DFT results

When triclinic C₁₈H₁₃Br in P1̄, no. 2 is calculated with r2SCAN+SOC, the valence spin splitting is 0.00 meV, the valence spin splitting coefficient α is 0.00 eV Å, the conduction spin splitting is 0.00 meV and the conduction spin splitting coefficient α is 0.00 eV Å.
When rhombohedral K₃TlCe₃S₈ in R3̄m, no. 166 is calculated with HSE06 hybrid DFT, the computed least direct gap is 0.77 eV.
We ran an estimate of Ce³⁺'s light (PBEsol ΔSCF and a learned potential's force constants, scaled to measurement) on tetragonal Ba₂LuSi₂O₂Se₄F₃ in P4/mmm, no. 123 and found that its estimated energy of Ce³⁺'s 5d-4f emission is 2.44 eV.
When electrons in tetragonal CuScOSe in P4/nmm, no. 129 is calculated with r2SCAN+SOC (remark: The undoped crystal's own electrons and holes change the coefficient by 10 μV/K or more up to 10¹⁸ per cm³ at 900 K, and the second set's often at heavier doping and lower temperature too. Those values hang on the gap, and on giving electrons and holes the same relaxation time. r2SCAN usually makes a gap too narrow), the highest power factor over relaxation time (300 K) is 32 ×10¹⁰ W/(m K² s), the highest power factor over relaxation time (600 K) is 60 ×10¹⁰ W/(m K² s) and the highest power factor over relaxation time (900 K) is 77 ×10¹⁰ W/(m K² s).
When monoclinic C₇H₇ClCuNO₂ in P2₁/c, no. 14 is calculated with r2SCAN+rVV10, the electrons per atom (filled shells, N 2p) is 3.3, the band centre from the valence band top (filled shells, N 2p) is -5.91 eV, the electrons per atom (filled shells, H 1s) is 0.6, the band centre from the valence band top (filled shells, H 1s) is -6.84 eV, the electrons per atom (filled shells, Cu 3d) is 9.8 and the band centre from the valence band top (filled shells, Cu 3d) is -0.90 eV.
When orthorhombic BiInS₃ in Pnma, no. 62 is calculated with r2SCAN+rVV10, the elastic constant (C11) is 59.1 GPa, the elastic constant (C12) is 29.6 GPa, the elastic constant (C13) is 32.4 GPa, the elastic constant (C22) is 95.1 GPa, the elastic constant (C23) is 24.7 GPa and the elastic constant (C33) is 69.1 GPa.
We ran r2SCAN meta-GGA on Ac2MgRuO6 in Fm-3m and found that its electron density of states mass is 3.1 m_e, its effective density of conduction states at 300 K is 1.4e+20 per cm³, its distance to the next conduction band of its spin is 0.00 eV, its distance to the conduction bottom of the other spin is 2.04 eV, its hole mass is 2.7 m_e and its hole density of states mass is 11 m_e.
When a dilute Si solute in WMo in Fd-3m is calculated with r2SCAN meta-GGA (remark: it replaces W), the heat of solution at saturation is 1.23 eV and the change of volume is -3.6 Å³ per solute atom.
We ran r2SCAN meta-GGA on rutile NiF₂ in P4₂/mnm, no. 136 (remark: not the ground state) and found that its electron effective mass is 2.23 m_e.
We ran r2SCAN meta-GGA on Ni2CuB in C2/m and found that its elastic constant (C46) is -15.3 GPa.
We ran MS2 on rhombohedral SbI3 in R-3 and found that its formation energy is -0.33 eV/atom. In the lab, it shows a formation enthalpy of -100.4 kJ/mol (298 K).
When a Rh(111) contact to monolayer MoSe₂ is calculated with r2SCAN+rVV10, the unrelaxed work of separation is 1.480 J/m², the spacing is 2.328 Å, the work function of the contact is 5.179 eV and the change of vacuum level on adding the sheet is -0.507 eV.
We ran r2SCAN+U on the (011̄2) facet of rhombohedral HfTiF₆ in R3̄m, no. 166 (terminated by F over HfTiF₄, from the bulk band edges) and found that its surface electron affinity is 2.32 eV.
We ran r2SCAN+U on monoclinic PbCu₂(TeO₃)₂Cl₂ in P2₁, no. 4 and found that its computed band gap is 1.74 eV.
We ran r2SCAN meta-GGA on tetragonal TiSnSe in P4/nmm, no. 129 and found that its elastic constant (C11) is 164 GPa, its elastic constant (C12) is 66.8 GPa, its elastic constant (C13) is 44.4 GPa, its elastic constant (C33) is 194 GPa and its elastic constant (C66) is 70.4 GPa.
When trigonal TeSe₂ in P3̄m1, no. 164 is calculated with HSE06+D3, the magnetic moment is 0.00 μB/atom.